{"formula": "Al2 As1 In2 P3", "sg": "No. 156", "xc": "PET-OMat-S (machine-learned potential)", "mean κ_lat (T = 300 K) [W m⁻¹ K⁻¹]": 29.44, "lattice contribution to the thermal conductivity normal to the c axis at 300 K [W m⁻¹ K⁻¹]": 33.84, "lattice thermal conductivity in the c direction at 300 K [W m⁻¹ K⁻¹]": 20.64, "lattice thermal conductivity (κxx + κyy + κzz)/3 at 300 K with one isotope per element [W m⁻¹ K⁻¹]": 29.51}
{"formula": "TiC/AlN/GaN heterostructure under −1% strain with a 14-monolayer barrier and In in plane 2 of the channel", "xc": "PBEsol", "remark": "planes in order from the GaN", "sheet carrier density [10¹²/cm²]": 20.7, "average barrier height [eV]": 2.20, "min. buckling of a nitride atomic layer [Å]": 0.58, "depth of the two-dimensional electron gas [Å]": 3.60, "energy spacing of the quantised sub-bands [eV]": 0.934}
{"formula": "Mo4Ni5Si3", "sg": "P2/m", "xc": "r²SCAN", "volume [Å3/atom]": 12.1}
{"formula": "Cr2 H9 N3", "sg": "No. 160", "xc": "r²SCAN+rVV10", "D_calc [g/cc]": 1.99, "cohesive energy (E_coh) [eV/atom]": 3.37}
{"formula": "demicheleite-(Cl) (bismuth sulfochloride)", "xc": "PBE+D3(BJ)", "lattice constant a [Å]": 7.780, "unit cell dimension b [Å]": 3.988, "c [Å]": 9.750, "D_calc [g/cc]": 6.071, "average distance from each atom to its closest neighbor [Å]": 2.731, "lab value": "a = 7.75, b = 3.994, c = 9.976 Å (powder X-ray diffraction, on the paper's own axes), density 6.04 g/cm³ (298 K, X-ray)"}
{"formula": "Ac2 Bi1 Br2", "sg": "No. 166", "xc": "vdW-DF3-opt2", "D_calc [g/cc]": 7.22, "formation energy ΔEcp relative to the most competing phases [meV atom⁻¹]": 80, "density of states at the Fermi energy [per eV per atom]": 0.38}
{"formula": "zinc telluride", "xc": "GW (G₀W₀@PBE)", "calculated direct gap Eg,dir [eV]": 2.303, "lab value": "band gap 2.26 eV (bulk)"}
{"formula": "Hg1 Mg8 Pd1", "sg": "No. 123", "xc": "r²SCAN, from the optical spectrum", "free-carrier plasma energy [eV]": 6.47}
{"formula": "ReNiAl2", "sg": "I4/mmm", "xc": "r²SCAN", "D_calc [g/cc]": 9.52, "cohesive energy (E_coh) [eV/atom]": 5.19, "density of states at the Fermi energy [per eV per atom]": 0.41}
{"formula": "Be2 N3 P1", "sg": "No. 44", "xc": "r²SCAN", "ΔEf [eV/atom]": -1.15}
{"formula": "CsIBr2", "sg": "Pnma", "xc": "r²SCAN", "optical dielectric constant calculated with r2SCAN": 3.71}
{"formula": "Fe1 In2 Zr6", "sg": "No. 189", "xc": "BEEF-vdW", "D_calc [g/cc]": 7.06, "density of states at the Fermi energy [per eV per atom]": 1.44}